DFT results

| Compound | Space group | Case | Theory | Remark | Result | expt. |
|---|---|---|---|---|---|---|
| Al2BO2Sc | P-3m1 | - | r²SCAN | - | mean atomic volume 12.1 A^3/atom | - |
| Hf2IrCuSn2 | I-42d | element: Sn | r²SCAN, harmonic | - | r2SCAN rms vibrational amplitude of Sn per Cartesian direction at 298 K 0.066 Å | - |
| Y2O2S (yttrium oxysulfide) | P63/mmc | - | r²SCAN | - | mean atomic volume 16.5 A^3/atom | - |
| Al2PtTi | P3m1 | - | PW91 | - | computed band gap 0.00 eV | - |
| BaHgO2 | R-3m | - | PBEsol | - | lowest Γ-point phonon frequency excluding acoustic modes (imaginary reported as negative) 76.00 cm-1; orientationally averaged electronic relative permittivity εr,∞ 3.728; phonon thermal conductivity κph in the plane normal to c at 300 K 5.770 W m-1 K-1; direction-averaged n(0) 1.931; optical birefringence (extraordinary minus ordinary) 0.293 | - |
| TiTaCu2 | P-6m2 | - | vdW-DF-cx | doubtful: it includes the strain energy of another functional's geometry | heat of formation 0.19 eV per atom | - |
| Ag2GeMgS4 | I-42m | - | r²SCAN | - | heat of formation -0.63 eV per atom | - |
| layered lithium cobalt oxide | R-3m | at p = 3 GPa | WC | - | mean atomic volume 7.9 A^3/atom | LiCoO2 (R-3m) at ambient pressure: volume = 8.04 Å³/atom (298 K, diffraction) |
| CsLiZnO2 | I-4m2 | - | r²SCAN | - | mean atomic volume 15.2 A^3/atom | - |
| NiPt2Zn | P4/mmm | - | r²SCAN | - | magnetic moment 0.30 μB per atom | - |
| AlCa2NbO6 | R-3 | - | r²SCAN | - | magnetic moment 0.00 μB per atom | - |
| CaTeO3 | Pnma | - | r²SCAN | - | DOS effective mass of electrons mde 4.95 m0; electron effective mass in the lightest direction 0.85 m0; electron effective mass in the heaviest direction 4.59 m0; CB to CB+1 separation ΔE at the CBM k-point 0.28 eV; valence-band DOS effective mass 2.11 m0; hole effective mass in the lightest direction 0.95 m0 | - |
| In2Ga2SSe3 | P3m1 | -3% biaxial strain in the (0001) plane | GW (G₀W₀@PBE) | - | computed Eg^dir 1.925 eV | - |
| molybdomenite (lead selenite) | - | atomically thin sheet, 2-layer stack | LDA | - | cleavage energy Ecl 1.07 J m⁻² | - |
| AmCaH6Li2 | Fm-3m | - | HSE06 | - | lowest energy among non-FM spin configurations, referenced to FM 23 meV per magnetic atom | - |
| CdHgS3Zn | Cm | - | PBE | - | hole conductivity effective mass (directional harmonic mean) 0.216 m0; G_Hill 20.73 GPa; VRH-averaged elastic modulus E 55.46 GPa; Poisson's ratio (Hill) 0.338; polycrystalline longitudinal sound velocity 3.950 km s⁻¹ | - |
| CN on Si(111) | - | - | PBEsol | - | energy change upon grafting 0.0932 eV per site | - |
| TaWMo2 | Fm-3m | - | PET-MAD-S 1.6 (machine-learned potential) | - | G_Hill 96.97 GPa; VRH-averaged elastic modulus E 250.5 GPa; elastic stiffness coefficient c11 335.6 GPa; elastic stiffness coefficient c12 132.7 GPa; elastic stiffness coefficient c44 94.11 GPa; Poisson's ratio (Hill) 0.292 | - |
| NaTiS2 | R-3m | - | PBEsol | - | θD from the mean sound velocity 461.0 K | - |
| ordered InSe0.75S0.25 | C2/m | atomically thin sheet, 1 monolayer | PET-OMAD-S+D3(BJ) (machine-learned potential) | - | cleavage energy Ecl 0.48 J m⁻² | - |
| ordered In0.2Ga0.6Al0.2 | I4mm | - | r²SCAN | - | magnetic moment 0.00 μB per atom | - |
| Ba2MoO6Zn | P4/mmm | - | HSE06 | - | mass per unit volume 6.46 g/cm3; formation energy with respect to competing phases 153 meV atom⁻¹ | - |
| InSc2Zr6 | P-6m2 | - | r²SCAN | - | magnetic moment 0.00 μB per atom | - |
| ZrSiSe | P4/nmm | - | PBE | - | heat of formation -1.09 eV per atom | - |